Simulation summary

[DFT (r2SCAN)] orthorhombic Ti₂TcB₂ (space group Cmmm, No. 65): magnetic moment = 0.0 μB/atom
[DFT (r2SCAN)] rhombohedral Ba₉HfSn₈O₂₇ (space group R3̄, No. 148): electron effective mass = 0.25 m_e
[DFT-PBE] La3GaBr3 (space group Pm-3m): density = 5.19 g/cm³, energy above competing phases = -46 meV/atom, cohesive energy = 4.19 eV/atom, states at Fermi level = 0.26 per eV per atom
[DFT-PBEsol] calcite lutetium borate (space group R3̄c, No. 167): lowest optical phonon at the zone centre (negative if imaginary) = 97.53 cm⁻¹, mean lattice thermal conductivity at 300 K = 7.713 W/(m K), lattice thermal conductivity across the c axis at 300 K = 7.492 W/(m K), lattice thermal conductivity along the c axis at 300 K = 8.156 W/(m K), mean lattice thermal conductivity at 300 K with a single isotope of each element = 7.816 W/(m K)
[DFT (r2SCAN)] cubic zirconium monohydride (space group Pm3̄, No. 200): lowest plasma frequency of any direction = 1.76 eV, highest plasma frequency of any direction = 1.76 eV, root-mean-square Fermi velocity = 2.78 10⁵ m/s, resistivity times mean free path = 48.5 10⁻¹⁶ Ω m², resistivity times mean free path, along the best axis = 48.5 10⁻¹⁶ Ω m², resistivity times mean free path, along the worst axis = 48.5 10⁻¹⁶ Ω m²
[DFT (r2SCAN)] monoclinic Al₂GeO₅ (space group C2/c, No. 15): density = 4.76 g/cm³, cohesive energy = 5.89 eV/atom
[SevenNet-0 (machine-learned potential)] AlB2N2P (space group I-4m2) (remark: doubtful: it relaxed to a cell whose proportions differ from the given one's by over 8%): volume = 9 Å³/atom
[r²SCAN+rVV10] In3GaP4 (space group Amm2), Se substituting for P (next to 2 Ga and 2 In), under +2.25% of biaxial strain in the (001) plane, 1 in 16: calculated widest gap near the Fermi level = 0.738 eV, calculated gap between filled and empty levels = 0.000 eV [experiment: In0.75Ga0.25P (P63mc): band gap 1.6 eV (nanostructure, 10 K, photoluminescence assigned to band-to-band emission)]
[r²SCAN] 5% GaP-alloyed GaAs:Zn (N_Zn = 10^17 cm⁻³, T_growth = 750 °C, anion share = 0): log10 of the holes per cm³ = 17.15, log10 of the solubility per cm³ = 19.72, supersaturation = -0.874 eV
[r²SCAN+U+rVV10] monoclinic CrVCl₄ (space group C2/c, No. 15): largest atomic moment = 3.44 μB, magnetisation = 0.00 T, lead of parallel spins over the best other order = -27 meV per magnetic atom
[DFT-PBE] Zr2GeSi (space group P21/m): volume = 18 Å³/atom
[revTPSS] rock-salt NaBr (space group Fm-3m): volume = 27 Å³/atom [experiment: volume 26.64 Å³/atom (diffraction)]
[phonons alone in PBEsol, at 300 K] rhombohedral Ti₅N₄S (space group R3̄m, No. 166): mean free path of electrons at 300 K = 2.3 nm
[DFT (r2SCAN)] orthorhombic Pb₂BiO₂(PO₄) (space group Cmc2₁, No. 36): density = 7.88 g/cm³, energy above competing phases = 11 meV/atom, cohesive energy = 4.62 eV/atom
[SevenNet-l3i5 (machine-learned potential)] VSe (space group P63/mmc) (remark: not the ground state; without LO-TO splitting): highest zone-center phonon = 183 cm-1
[DFT (r2SCAN)] orthorhombic TiTa₂B₄ (space group Immm, No. 71): volume = 10 Å³/atom